Computed values

compound  symmetry  case  theory  atomic volume [Å3/atom]  experimental value
InMg₅Sr₆  Cmmm  -  r²SCAN  36  -
Pt₃Ni₂Sr  P6/mmm  -  r²SCAN  17  -
TiBeBaO₄  Cm  -  r²SCAN  15  -
MoTi₂Ge₆  C222  biaxially strained by +1% in the (001) plane  GGA-PBEsol  15  -
CrB-type ScSi  Cmcm  P = 5 GPa  r²SCAN-L  17  -
IrNiBa₂  R3m  -  r²SCAN+rVV10  33  -
Au₂Pd₄PtNi  I4/mmm  -  HSE  15  -
PtSnS₂Se₂  C2/m  -  r²SCAN+D3(BJ)  23  -
AgLa₃O₅  Pnma  -  r²SCAN  18  -
Bi₂LuLa₅O₆  Cm  -  MACE-MPA-0 (machine-learned potential)  22  -
Na2ZnInF8  P2/m  -  r²SCAN  13  -
ordered Cd₀.₄Zn₀.₆S  Imm2  -  r²SCAN+rVV10  21  -
In₄GeS₃  I4/mmm  uniaxial [100] strain of +2%  HSE12  22  -
GaLa₃  P6₃/mmc  -  r²SCAN  30  -
CuZnLaCa  P3m1  -  vdW-DF-C09  25  -
Bi₄Pd₁₅Sb  P4/mmm  -  r²SCAN  17  -
CeLaN₂  R3̄m  -  r²SCAN  17  -
S  C2/c  -  SevenNet-0+D3(BJ) (machine-learned potential)  26  volume = 24.55 Å³/atom (163 K, diffraction)
PtNiMo₂  Pmm2  P = 2 GPa  EAM (force field)  15  -
Ta2CrTe6  C2/m  -  r²SCAN+rVV10  28  -
La₄SbTe₂S  P2/m  -  r²SCAN  32  -
FeSrF₆  R3̄m  -  r²SCAN+U  13  -
AlBP₂  P4̄m2  uniaxial [110] strain of -0.5%  r²SCAN+D3(BJ)  16  -
Ba5SbTe2I2  C2/m  -  r²SCAN+rVV10  43  -
C5H7NO3  Fdd2  -  r²SCAN+rVV10  9  volume = 9.82 Å³/atom (294 K, diffraction)
Zn₄Pt₅Nb  P4/mmm  -  r²SCAN  15  -
Be₂Cu₂O₅  P222₁  -  r²SCAN  9  -
Mo₄Cr₂Ta₃  P3̄m1  -  r²SCAN  15  -
Ga₉Pd₃Ca₂  C2/c  -  r²SCAN  17  -
ordered Mg₀.₇₅Cd₀.₂₅O  Imm2  -  optPBE-vdW  13  -
Pd₂FeTe₂  Ibam  -  r²SCAN  22  -
Rh₂Sb  Pnma  -  r²SCAN+rVV10  16  volume = 15.89 Å³/atom (diffraction)